Computed values

rigid-ion Morse (force field) run on rocksalt CaO, +2.4% biaxial strain in the (001) plane finished: volume = 14.2 Å^3/atom; vs measured: unstrained CaO (Fm-3m): volume = 13.97 Å³/atom (293 K, diffraction)
r2SCAN run on Be2SiC2 [P42/nmc] finished: formation energy per atom = -0.11 eV atom⁻¹